1. NiCr2Se4 in C2/m: DFT-r2SCAN C$_{44}$ 56.9 GPa, C$_{55}$ 46.2 GPa, C$_{66}$ 31.0 GPa, C$_{15}$ -8.2 GPa, C$_{25}$ 13.7 GPa, C$_{35}$ 5.9 GPa
2. IrZnCa$_2$O$_6$ in C2/m: DFT-r2SCAN C$_{46}$ -2.1 GPa
3. Ru$_3$ZrSc$_2$ in P$\bar{3}$m1: DFT-r2SCAN C$_{11}$ 262 GPa, C$_{12}$ 113 GPa, C$_{13}$ 129 GPa, C$_{33}$ 244 GPa, C$_{44}$ 89.9 GPa, C$_{14}$ -23.0 GPa
4. Ti$_2$SeS$_3$ in Pm: r2SCAN+rVV10 C$_{11}$ 144 GPa, C$_{12}$ 31.8 GPa, C$_{13}$ 10.3 GPa, C$_{22}$ 138 GPa, C$_{23}$ 11.6 GPa, C$_{33}$ 40.2 GPa
5. Re3S4Br in P21/c: DFT-r2SCAN C$_{11}$ 117 GPa, C$_{12}$ 9.2 GPa, C$_{13}$ 5.2 GPa, C$_{22}$ 32.9 GPa, C$_{23}$ 13.4 GPa, C$_{33}$ 19.7 GPa
6. TaZrTe$_4$ in C2/m: r2SCAN+rVV10 C$_{11}$ 40.5 GPa, C$_{12}$ 17.7 GPa, C$_{13}$ 15.6 GPa, C$_{22}$ 92.9 GPa, C$_{23}$ 12.2 GPa, C$_{33}$ 82.3 GPa
7. V$_4$MgO$_{10}$ in P$\bar{1}$: r2SCAN+U C$_{44}$ 51.2 GPa, C$_{55}$ 40.8 GPa, C$_{66}$ 53.1 GPa, C$_{14}$ -0.1 GPa, C$_{15}$ -8.9 GPa, C$_{16}$ 15.9 GPa
8. Ag$_3$Sr$_2$ in Immm: DFT-r2SCAN C$_{44}$ 15.1 GPa, C$_{55}$ 13.3 GPa, C$_{66}$ 31.2 GPa
9. Ta$_2$Tl$_4$S$_{11}$ in P$\bar{1}$: r2SCAN+rVV10 C$_{11}$ 26.9 GPa, C$_{12}$ 18.5 GPa, C$_{13}$ 20.9 GPa, C$_{22}$ 35.5 GPa, C$_{23}$ 17.3 GPa, C$_{33}$ 37.0 GPa
10. Pt$_6$IrCo in I4/mmm: DFT-r2SCAN C$_{11}$ 382 GPa, C$_{12}$ 231 GPa, C$_{13}$ 212 GPa, C$_{33}$ 365 GPa, C$_{44}$ 108 GPa, C$_{66}$ 142 GPa
11. RuMn$_3$Ti$_4$ in P4/mmm: DFT-r2SCAN C$_{11}$ 245 GPa, C$_{12}$ 43.5 GPa, C$_{13}$ 62.1 GPa, C$_{33}$ 246 GPa, C$_{44}$ 60.7 GPa, C$_{66}$ 66.6 GPa
12. GaZn$_3$ in I4/mmm: DFT-r2SCAN (remark: elastically unstable) C$_{11}$ 153 GPa, C$_{12}$ 49.1 GPa, C$_{13}$ 45.7 GPa, C$_{33}$ 152 GPa, C$_{44}$ -5.5 GPa, C$_{66}$ -6.2 GPa
13. rutile magnesium fluoride: DFT-r2SCAN C$_{11}$ 144 GPa, C$_{12}$ 95.2 GPa, C$_{13}$ 65.2 GPa, C$_{33}$ 208 GPa, C$_{44}$ 56.6 GPa, C$_{66}$ 102 GPa; vs experiment: C11 140.8 GPa (single crystal, 300 K), C12 87 GPa (tetragonal, single crystal, 298 K), C13 61.5 GPa (tetragonal, single crystal, 298 K), C33 201 GPa (single crystal), C44 56.5 GPa (single crystal), C66 97.8 GPa (single crystal, 298 K, ultrasonic pulse)
14. Zn$_4$Pt in I4/m: DFT-r2SCAN C$_{11}$ 187 GPa, C$_{12}$ 102 GPa, C$_{13}$ 117 GPa, C$_{33}$ 169 GPa, C$_{44}$ 76.0 GPa, C$_{66}$ 69.0 GPa
15. NaMnC$_3$N$_3$ in R$\bar{3}$: DFT-r2SCAN C$_{15}$ 2.5 GPa
16. La$_6$Sb$_3$Se$_2$S in C2/m: r2SCAN+rVV10 C$_{46}$ -11.1 GPa